1. YSc3(BO3)4 [#2], 300 K: r2SCAN size of cubic forces relative to harmonic forces in per cent for classical thermal motion 13, percentage contribution of four-phonon processes to the scattering of heat-carrying phonons 5, percentage contribution of tunneling to thermal conductivity 7
2. Ba2Ga3Ge5 [#115]: r2SCAN optical dielectric constant (real part, 633 nm) 1.9, optical dielectric constant (imaginary part, 633 nm) 23
3. FrKI2 [#166]: vdW-DF2 min. optical phonon freq. at Γ (imag. as negative) 46.42 cm-1
4. La8P3OSe4 [#166]: r2SCAN+rVV10 unscreened Drude plasma frequency ħω_p 3.05 eV, lowest principal unscreened plasma frequency 2.69 eV, lowest plasmon energy 1.73 eV, transparency bandwidth above the plasmon resonance 0.00 eV, fraction of incident sunlight absorbed by an opaque specimen 57 %, light transmittance τv of a 10 nm layer 78 %
5. Sr2Pd3 [#71]: r2SCAN E_f -0.6 eV atom⁻¹
6. NiPd3Sn6 [#14]: r2SCAN Ni-site Vzz -0.61 ×10²¹ V/m², asymmetry parameter of the electric field gradient at Ni 0.86, magnitude of the Ni quadrupole coupling constant 2.38 MHz, highest Ni NQR frequency 1.33 MHz
7. Ba2CaWO6 [C2/m]: PET-OMat-S (machine-learned potential) cell volume per atom 15 Å³ per atom [experiment: Ba2CaWO6 (I4/m): volume 14.76 Å³/atom (diffraction)]
8. Mg(BC4N4)2·2H2O [#122]: r2SCAN+rVV10 shear modulus 7.2 GPa, elastic modulus 19.6 GPa, Poisson coefficient 0.36, mass per unit volume 1.41 g/cc, hydrostatic bulk modulus 22.7 GPa, universal anisotropy index A^U 0.79
9. Sr2CuO2I2 [#139], 300 K: r2SCAN+rVV10 median free path of the heat carriers 22 nm, median group velocity of heat-carrying phonons 2.1 km/s, median relaxation time of heat-carrying phonons 9.8 ps
10. YAu8Al2 [#12]: r2SCAN C44 13.6 GPa, C55 20.1 GPa, C66 46.3 GPa, C15 11.4 GPa, C25 6.7 GPa, C35 6.9 GPa
11. La3Ag2Al9 [#71]: r2SCAN (remark: metallic, and in good metals electrons carry most of the heat) Pugh's ratio B/G 1.60, P-wave velocity VP 5.34 km/s, shear wave velocity 3.12 km/s, Debye velocity 3.46 km/s, characteristic Debye temperature Θ 373 K, amorphous limit of the lattice thermal conductivity 0.84 W/m·K
12. TlCu3S2 [#12]: PBEsol cell volume per atom 17 Å³ per atom
13. Ba2IrGa6 [P-3m1]: r2SCAN (remark: elastically unstable) C11 18.8 GPa, C12 39.3 GPa, C13 31.7 GPa, C33 85.4 GPa, C44 30.6 GPa, C14 -7.1 GPa
14. Ba7I2Br12 [#174]: r2SCAN+rVV10 5p-projected electron count per Ba site in the occupied bands 6.0, band center ε_5p − E_VBM of occupied Ba states -11.39 eV, 5p-projected electron count per I site in the occupied bands 5.7, band center ε_5p − E_VBM of occupied I states -0.48 eV, 4p-projected electron count per Br site in the occupied bands 5.8, band center ε_4p − E_VBM of occupied Br states -1.32 eV
15. Fe2V4O13 [#14]: r2SCAN+U frequency of the lowest-lying optical mode 35 cm-1
16. a-C64N14Si22 (ρ = 2.626 g/cm³): r2SCAN+rVV10 (remark: a learned potential made the glass) Cahill-Pohl minimum thermal conductivity at 300 K 1.7 W/m·K, κ_min (Cahill-Pohl, high-T limit) 2.9 W/m·K, vL 11.1 km/s, transverse sound velocity 6.44 km/s
17. LaAu5In [#129]: r2SCAN product of resistivity and electron mean free path along the least favourable axis 16.0 ×10⁻¹⁶ Ω m²
18. Ag3PSe4 [#5], temperature: 600, doping: 21: r2SCAN's bands with HSE06's correction to the gap (with spin-orbit coupling) calculated bandgap including spin-orbit coupling (negative if the bands overlap) 1.67 eV
19. Sc2Hf3N4 [#164]: r2SCAN small-sphere absorption in water over the 400–700 nm range 27 μm²/μm³, small-sphere absorption in water over the 700–1350 nm range 8.6 μm²/μm³
20. Li(H2SeO3)(HSeO3) [#7]: r2SCAN electron DOS mass mde 2.7 m₀, effective DOS Nc (T = 300 K) 1.1e+20 cm^-3, gap to the next-higher conduction band 0.11 eV, hole mass 3.2 m₀, DOS effective mass m*_DOS (holes) 3.1 m₀, effective valence band density of states (300 K) 1.4e+20 cm^-3
21. Sr2PaP3 [#15]: r2SCAN+rVV10 calculated Eg (direct) 1.20 eV
22. cubic RuSi(100)/TiO2(100) (P4_2/mnm): r2SCAN+rVV10 work of separation 0.83 J m-2, closest atomic contact across the interface 1.70 angstrom, interface dipole barrier -0.63 eV
23. LaCrOS2 [Pnma], (100) surface, ending in S over Cr, from the bulk band edges: r2SCAN surface electron affinity (EA) 4.0 eV
24. YIr12B6 [#166]: r2SCAN cell volume per atom 13 Å³ per atom